Computed values

Crystal, Symmetry, measured, Functional, Electronic heat capacity coefficient γ [mJ/(mol K²)]
TiWGe, "P4/nmm, no. 129", -, PBEsol+DMFT, 6.084
delafossite PdCoO2, R-3m, Sommerfeld coefficient 1.28 mJ/(mol K²), PBEsol+DMFT, 1.436
Ru2CuAl4, "R-3m, no. 166", -, PBEsol+DMFT, 4.410
Cu3AgBr2Cl6, "Cm, no. 8", -, PBEsol+DMFT, 17.44